ruarsite (RuAsS) (P21/c) by DFT (LDA) → mean atomic volume 15.6 A^3/atom
Ba$_{2}$NH (barium nitride hydride) (R-3m, no. 166) by DFT-PBEsol → mean atomic volume 23.2 A^3/atom [experiment: volume 23.97 Å³/atom (293 K, diffraction)]
MgAlSbTe (R3m, no. 160) by r²SCAN+rVV10 → density ρ 4.00 g cm⁻³, decomposition energy ΔE$_{d}$ (compound minus competing phases) 55 meV atom⁻¹, cohesive energy per atom 3.29 eV atom⁻¹
BeCdSeTe (Pmm2, no. 25) by PET-OMAD-S (machine-learned potential) → bulk elastic modulus 55 GPa
BiFeO$_{3}$ (bismuth ferrite) (P6$_{3}$/mmc, no. 194) by r²SCAN+U → maximum local magnetic moment 3.85 μ_B, magnetic polarization J 0.00 T, energy by which FM order is favored over the best competing order -149.3 meV per magnetic atom [experiment: BiFeO3 (R3c): saturation magnetisation 0.0146 T (nanostructure, 300 K, weak ferromagnetism, nanocrystalline film, from hysteresis loop); BiFeO3 (rhombohedrally distorted perovskite, R3c): ordered moment 4.11 μB (single crystal, for Fe)]
TiSiO$_{4}$ (titanium orthosilicate) (C2, no. 5), $\mathrm{B_{Si}}$ center, substituted fraction x = 1/6 by DFT-PBEsol → a-axis length 5.519 Å, lattice parameter b 9.477 Å, unit cell dimension c 8.924 Å, average bond length at the dopant site (4 nearest neighbors) 1.453 Å, volumetric strain based on volume per atom -5.136 %
wurtzite indium nitride (P6$_{3}$mc, no. 186), (0001) in-plane biaxial strain of -0.8% by DFT-PBEsol → elastic Debye temperature θ$_{D}$ 372.2 K [experiment: unstrained InN (P63mc): Debye temperature 660 K (calorimetric, fit over narrow temperature range, heat capacity Debye fit)]
VTiGe$_{2}$(100) slab (Immm, no. 71), 7.1 Å thick film by DFT-PBEsol → density of electronic states g(E) within roughly 0.2 eV on either side of the Fermi level 1.080 states/eV per atom
PdTe (R3m) by r²SCAN+rVV10 → E$_{form}$ -0.37 eV atom⁻¹ [experiment: PdTe (P63/mmc): formation enthalpy -9 kcal/mol (298 K)]
CaGaSi (P-6m2, no. 187) by r²SCAN+rVV10 → total magnetic moment per atom 0.00 μB per atom
Sc$_{4}$N$_{2}$S$_{3}$ (C2/m, no. 12) by r²SCAN+rVV10 → total magnetic moment per atom 0.00 μB per atom
2H-aluminum nitride, +2.4% strain along the [1-100] axis, no transverse cell relaxation by DFT-PBEsol → computed band gap E$_{g}$ 3.81 eV [experiment: unstrained AlN (P63mc): band gap 6.1 eV (direct)]
half-Heusler TaFeSb (F-43m) by WC → lowest zone-centre optic mode frequency (negative when imaginary) 183.0 cm⁻¹
Hf$_{3}$PdAu$_{2}$Al$_{3}$ (R3m, no. 160), non-spin-polarized by DFT-r2SCAN → mean atomic volume 19.0 A^3/atom
LiCa2CuBi4 (P-4m2) by r²SCAN+rVV10 → mean atomic volume 25.9 A^3/atom
CaIn$_{2}$Te$_{4}$ (I-4, no. 82) by DFT-r2SCAN → E$_{form}$ -0.80 eV atom⁻¹
SiCCl$_{2}$F$_{6}$ (P-42m, no. 111) by r²SCAN+rVV10 → E$_{form}$ -2.26 eV atom⁻¹
MgSiS3, sheet by DFT (LDA) → density of electronic states g(E) within roughly 0.2 eV on either side of the Fermi level 0.328 states/eV per atom
TiIrBi (F-43m, no. 216) by r²SCAN+rVV10 → CBM effective mass 0.52 m0
In$_{2}$PAs (I-42d, no. 122) by GFN1-xTB (tight binding) (remark: without LO-TO splitting) → highest optical phonon frequency at Γ 335 cm⁻¹
W$_{5}$Mo$_{2}$(001) slab (C2/m, no. 12), 15.8 Å thick film by DFT-PBE → average nearest-neighbor distance ⟨d$_{NN}$⟩ 2.673 Å, slab thickness between the outermost nuclei 14.62 Å, smallest interatomic separation 2.584 Å
Ga$_{2}$Al$_{3}$ (P4/mmm, no. 123) by DFT-r2SCAN → mean atomic volume 16.9 A^3/atom
Ti3Ta2Tc3 (P4mm) by r²SCAN+rVV10 → total magnetic moment per atom 0.00 μB per atom
NaTaN$_{2}$ (R-3m, no. 166), biaxially strained by -2.4% in the (11-20) plane, cell otherwise fixed by PET-OMAD-S (machine-learned potential) → energy relative to the unstrained structure 15.10 meV atom⁻¹, half-trace of the in-plane stress tensor (compression negative) -8.919 GPa